Computed values

## Ca₂CuO₂F₂ (space group No. 139)
r2SCAN meta-GGA results
elastic shear modulus: 59.2 GPa
Young's modulus: 152 GPa
Poisson's coefficient ν: 0.28
ρ_calc: 4.09 g/cm3
bulk modulus B: 112 GPa
A^U: 1.2

## K2ReF6 (space group P-3m1)
r2SCAN meta-GGA results
elastic shear modulus: 16.5 GPa
Young's modulus: 42.6 GPa
Poisson's coefficient ν: 0.29
ρ_calc: 4.69 g/cm3
bulk modulus B: 33.4 GPa
A^U: 0.14

## C₁₄H₂₆NiO₆ (space group No. 2)
r²SCAN+rVV10 results
elastic shear modulus: 6.9 GPa
Young's modulus: 17.5 GPa
Poisson's coefficient ν: 0.28
ρ_calc: 1.53 g/cm3
bulk modulus B: 12.9 GPa
A^U: 2.6

## Mg₂Ag₂Sn (space group No. 127)
r2SCAN meta-GGA results
elastic shear modulus: 15.6 GPa
Young's modulus: 43.2 GPa
Poisson's coefficient ν: 0.39
ρ_calc: 6.37 g/cm3
bulk modulus B: 63.7 GPa
A^U: 3.0

## Ba2PrInSe5 (space group Cmc21)
r²SCAN+rVV10 results
elastic shear modulus: 21.5 GPa
Young's modulus: 54.5 GPa
Poisson's coefficient ν: 0.27
ρ_calc: 5.58 g/cm3
bulk modulus B: 38.1 GPa
A^U: 0.68

## GeTe (space group No. 59)
r²SCAN+rVV10 results
elastic shear modulus: 33.4 GPa
Young's modulus: 76.5 GPa
Poisson's coefficient ν: 0.15
ρ_calc: 6.22 g/cm3
bulk modulus B: 33.2 GPa
A^U: 1.6
expt.: GeTe (R3m): shear modulus = 23.4 GPa (ultrasonic pulse-echo time of flight), Young's modulus = 50.9 GPa (resonant ultrasound spectroscopy at room temperature), density = 6.2 g/cm³ (approximate); GeTe (rhombohedral, R3m): Poisson's ratio = 0.25 (ceramic, 300 K, derived from ultrasonic sound velocities), bulk modulus = 38.7 GPa (ceramic, 300 K, derived from ultrasonic sound velocities)

## HgZn(SCN)₄ (space group No. 82)
r2SCAN meta-GGA results
elastic shear modulus: 4.4 GPa
Young's modulus: 11.3 GPa
Poisson's coefficient ν: 0.29
ρ_calc: 2.91 g/cm3
bulk modulus B: 6.2 GPa
A^U: 3.5

## Co₂TiSi₄O₁₂ (space group No. 2)
r²SCAN+U+rVV10 results
elastic shear modulus: 32 GPa
Young's modulus: 85 GPa

## Y2Ag2Au (space group I4/mmm)
r2SCAN meta-GGA results
elastic shear modulus: 30.9 GPa
Young's modulus: 83.0 GPa
Poisson's coefficient ν: 0.34
ρ_calc: 8.93 g/cm3
bulk modulus B: 87.7 GPa
A^U: 0.70

## Fe6H (space group P4/mmm)
r2SCAN meta-GGA results
elastic shear modulus: 63 GPa
Young's modulus: 169 GPa

## La₅AgAu₄ (space group No. 123)
r2SCAN meta-GGA results
elastic shear modulus: 19.3 GPa
Young's modulus: 52.9 GPa
Poisson's coefficient ν: 0.37
ρ_calc: 9.76 g/cm3
bulk modulus B: 67.5 GPa
A^U: 0.00

## 8H-ZnS (space group P63mc)
r²SCAN+rVV10 results
elastic shear modulus: 35 GPa
Young's modulus: 92 GPa
expt.: ZnS (F-43m): shear modulus = 31.5 GPa (295 K, Voigt-Reuss-Hill average of measured elastic constants), Young's modulus = 87.6 GPa